crystal; symmetry; case; functional; calculated VBM–CBM gap [eV]; observed
Ti2RuRh; P4/mmm; -; r2SCAN; 0.00; -
monoclinic BaSr2MnCl8; #10; -; HSE06; 5.35; -
tetragonal La2MgZnN; #123; under an applied pressure of 3 GPa; HSE06; 0.00; -
orthorhombic BiMoN3; #40; uniaxial strain ∥ [100]: +2%; vdW-DF3-opt2; 0.72; -
monoclinic CoRuAs6; #12; -; r2SCAN; 0.00; -
triclinic GeAs2O7; #2; -; HSE06; 4.75; -
monoclinic PtInF6; #12; -; r2SCAN+rVV10; 1.45; -
tetragonal Hf3TaNi12; #123; -; r2SCAN; 0.00; -
monoclinic Y2GeCl8; #12; -; HSE06; 3.80; -
Cu2ZnSiS4; Pc; -1% uniaxial strain along [100]; HSE06; 3.09; unstrained Cu2ZnSiS4 (β): optical gap 3.2 eV (powder, approximate, edge from α/β mixture, diffuse reflectance)
orthorhombic ordered Co2Si0.5Ge0.5; #31; constrained to the Ru4SiGe lattice; PBEsol+DMFT; 0.00; -
monoclinic C4H5O3F3; #5; -; r2SCAN+rVV10; 5.60; -
hexagonal VGe2 (vanadium digermanide); #180; constrained to the TiGe2 lattice; HSE06; 0.00; -
trigonal SiC (silicon carbide); #156; [11-20], [0001] shear strain component = +2.25%; r2SCAN; 1.97; unstrained SiC (6H, P63mc): band gap 3.02 eV (indirect)
trigonal ordered Cd0.25Hg0.25Zn0.5Se; #156; under an applied pressure of 2 GPa; DD-r2SCANH; 1.41; -
monoclinic InVI4; #12; -; HSE06; 0.00; -
half-Heusler ZrPtSn; -; -; r2SCAN; 1.12; -
Cd2SnGeP4; I-4; -; HSE06; 1.43; -
orthorhombic ordered Ga0.2Al0.8P; #44; -; HSE06; 2.27; -
tetragonal PdNiSn4; #123; -; r2SCAN+SOC; 0.00; -
monoclinic ordered Ba0.5Ca0.5TiO3; #8; -; HSEsol; 3.45; -
Ga2TeSe; R3m; +3% biaxial strain in the (0001) plane, other dimensions held; HSE06+D3; 0.96; GaTe0.5Se0.5 (alloy, monoclinic, C2/m): band gap 1.8 eV (nanostructure, photoluminescence)
monoclinic K2Ca3F8; #12; -; HSE06; 8.53; -
monoclinic Na3Ti2VSe6; #12; -; r2SCAN; 0.19; -
Cu2CdSiTe2S2; C2; -; HSE06; 1.66; -
Ti3Ag2Al4; Cmmm; -; r2SCAN; 0.00; -
benitoite-type BaSi4O9; -; -; HSE06; 6.19; -
orthorhombic CsCdAuS2; #67; lattice parameters and atomic positions from r2SCAN+rVV10; G0W0@PBE; 3.46; CsCdAuS2 (phase not stated): band gap 3.0 eV
orthorhombic SrNiO3 (strontium nickelate); #62; -; HSE06; 3.26; -
orthorhombic BeSeO3·H2O; #19; -; HSE06; 6.58; -
orthorhombic Mn2CoSi; #47; -; r2SCAN; 0.00; -
monoclinic C6O2F4 (fluoranil); #14; -; HSE06; 2.74; -